r2SCAN+U+rVV10 gives Ti₃SeBr₇ in P3, #143 an ab-plane hole mass of 5.8 m0 and a hole effective mass along c of 9.2 m0.

r2SCAN+rVV10 predicts that PbZnSn₂Cl₈ in P-1, #2 has a cell volume per atom of 25.6 A^3/atom.

r²SCAN gives Nb7Ru6B8 in P6/m an average on-site force constant of Nb of 286 N/m, an average on-site force constant of Ru of 243 N/m and an average on-site force constant of B of 194 N/m.

r2SCAN+rVV10 gives Al₂O₃(100) (C2/m)/Ga₂O₃(100) (C2/m) a work of separation (WoS) of 2.05 J m⁻², a shortest distance across the interface of 1.92 angstrom and an interfacial dipole shift of 0.156 eV.

r²SCAN gives CrPd₂Pt₉ in P4/mmm, #123 a theoretical band-gap energy of 0.00 eV.

HSE06 predicts that Mg₂UMoO₆ in R3, #146 has a theoretical band-gap energy of 2.54 eV.

r2SCAN+rVV10 with HSE06 band edges predicts that a PrMg(100) (Pm-3m) contact on CaSb₂O₆(10-11) (P-31m) (remark: this method failed a lab check: a barrier's change between two metals on one substrate; 4f levels left out) has an n-type Schottky barrier of 0.214 eV and a p-type Schottky barrier of 4.59 eV.

GGA-PBEsol predicts that Pt2Sn5 in R-3m has an E_form of -0.37 eV/atom.

HSE06 predicts that the (100) surface of AgS2O6F2 in P21/c (ending in O over SOF, from the bulk band edges) has a surface electron affinity χ of 7.64 eV.

SevenNet-0 (machine-learned potential) gives CsInMo2O8 in P-3m1 a cell volume per atom of 21.5 A^3/atom.

r²SCAN gives PbAlO(AsO₄) in C2/c, #15 an electron effective mass along a direction 11° from [101] of 0.78 m0, an electron effective mass along a direction 11° from [10−1] of 1.2 m0 and an effective mass of electrons along the crystallographic b axis of 1.6 m0.

revTPSS predicts that TiSi₃O₈ in P2/m, #10 (+1% isotropic strain within the (001) plane) has a directionally averaged hole effective mass (harmonic mean) of 1.493 m0, an E(ε) − E(0) of 2.254 meV/atom and a mean in-plane normal stress in the tension-positive convention of 4.717 GPa.

r2SCAN+rVV10 gives CdHg₃SSe₃ in Pm, #6 an E_form of -0.34 eV/atom.

r²SCAN gives MoNi₂Pt₆ in C2/m, #12 a Bader volume averaged over Mo sites of 12.1 Å3, a Bader volume averaged over Ni sites of 10.3 Å3 and a Bader volume averaged over Pt sites of 15.9 Å3.

r²SCAN predicts that Sc4HfP5 in Immm has an E_form of -1.66 eV/atom.

r2SCAN+rVV10 shifted to the HSE06 gap predicts that PaI₄ in C2/c, #15 has an index of refraction at 40° to the a-axis for a wavelength of 589 nm of 2.04, an index of refraction along b at a wavelength of 589 nm of 2.10 and a refractive index n for 589 nm light polarised at 41° to the c axis of 2.11.

r²SCAN gives La on Zr's site next to W on Hf's site in HfZrO4 in Pc (an ordered alloy) a binding energy of the complex for La_Zr (q = 0) + W_Hf (q = +2) ⇌ (La_Zr–W_Hf) (q = +2) (> 0 is attractive) of 0.29 eV, a binding energy of the complex for La_Zr (q = -1) + W_Hf (q = +2) ⇌ (La_Zr–W_Hf) (q = +1) (> 0 is attractive) of 0.59 eV, a binding energy of the complex for La_Zr (q = -1) + W_Hf (q = +1) ⇌ (La_Zr–W_Hf) (q = 0) (> 0 is attractive) of 0.47 eV, a binding energy of the complex for La_Zr (q = -1) + W_Hf (q = 0) ⇌ (La_Zr–W_Hf) (q = -1) (> 0 is attractive) of 0.17 eV, a binding energy of the complex for La_Zr (q = -1) + W_Hf (q = -1) ⇌ (La_Zr–W_Hf) (q = -2) (> 0 is attractive) of 0.04 eV and a binding energy of the complex for La_Zr (q = -1) + W_Hf (q = -2) ⇌ (La_Zr–W_Hf) (q = -3) (> 0 is attractive) of 0.13 eV.

r²SCAN predicts that the W_Hf–Sr_Hf complex in monoclinic HfO₂ (remark: the host may rearrange around Sr_Hf–W_Hf(+2)) has a metastable ε(+/2+) − Ev of -0.11 eV.

r²SCAN gives Ca₂AgO₂(AsO₄) in Cmc2₁, #36 a principal EFG component Vzz at the As site of 2.07 ×10²¹ V/m², an EFG asymmetry parameter η at the As site of 0.11, a magnitude of CQ(As) of 15.5 MHz and an As NQR frequency ν_NQR (highest line) of 7.79 MHz.

r2SCAN+rVV10 with HSE06 band edges predicts that Ba_K in K₃Al₂As₃ in P2₁/m, #11 (site multiplicity 2, Wyckoff letter e, coordinates 0.95 0.25 0.58) (remark: further charges may be stable) has an unpaired electron number in the q = +1 state of 0.00 and an unpaired electron number in the q = 0 state of 1.

r2SCAN with HSE06 band edges gives Hᵢ in ZnGaAlO₄ in Imma, #74 (in the growth limit that most favours this defect) a formation energy at the VBM for charge state +1 of -1.27 eV, a formation energy at the VBM for charge state 0 of 3.50 eV and a formation energy at the VBM for charge state -1 of 7.32 eV.

r²SCAN gives BaSr₂As₂ in P-3m1, #164 an E_form of -1.36 eV/atom.

r2SCAN+rVV10 shifted to the HSE06 gap predicts that LiSr₂CeSe₄ in P2/m, #10 has an index of refraction at 47° to the a-axis for a wavelength of 589 nm of 2.23, an index of refraction along b at a wavelength of 589 nm of 2.26 and a refractive index n for 589 nm light polarised at 28° to the c axis of 2.31.

HSE06 predicts that neutral Va_In in La₇In in Fm-3m, #225 (periodic cell with 32 atoms) has a density of electronic states g(E) within roughly 0.4 eV on either side of the Fermi level of 1.085 states/eV per atom.

r²SCAN gives CuInSeS in Cc, #9 a modulus of rigidity (G) of 25.4 GPa, an elastic modulus of 67.6 GPa, a Poisson ratio of 0.33, a density ρ of 5.26 g/cm3, a bulk modulus under hydrostatic loading of 67.0 GPa and a universal anisotropy index (5G_V/GR + KV/KR − 6) of 1.0.

PBEsol+DMFT gives Zr3TiCo4Ge4 in Pm (+0.8% uniaxial strain along [100]) a maximum dynamically screened moment of a d shell in the paramagnetic state of 0.218 μ_B, a maximum equal-time d-shell moment of 1.618 μ_B and a quasiparticle mass enhancement of 1.298.

r²SCAN gives beta-tridymite SiO2 in P63/mmc (+2.25% shear strain between [11-20] and [0001]) a theoretical smallest direct gap of 6.043 eV. Experiment gives unstrained SiO2 (P42/mnm) an optical gap of 8.75 eV (single crystal, 290 K, optical absorption threshold).

r2SCAN+rVV10 gives Ir(110) (Fm-3m)/Cu₃VSe₄(110) (P-43m) (remark: this method failed a lab check: work of separation) a work of separation (WoS) of 2.79 J m⁻².

r²SCAN predicts that ScInS₂ in P6₃/mmc, #194 has a largest ωLO among the polar modes of 367 cm⁻¹.

r²SCAN predicts that Dy₆Ni₂Ga(101) in Immm, #71 (non-spin-polarized) has a vacuum work function of 3.55 eV.

r²SCAN gives AgCuSc₂O₄ in P-6m2, #187 an average on-site force constant of Ag of 128 N/m, an average on-site force constant of Cu of 171 N/m, an average on-site force constant of Sc of 237 N/m and an average on-site force constant of O of 205 N/m.

r2SCAN+rVV10 shifted to the HSE06 gap predicts that C₂₁H₁₅F₂NO in P2₁, #4 has an index of refraction at 41° to the a-axis for a wavelength of 589 nm of 1.75, an index of refraction along b at a wavelength of 589 nm of 1.85 and a refractive index n for 589 nm light polarised at 37° to the c axis of 2.10.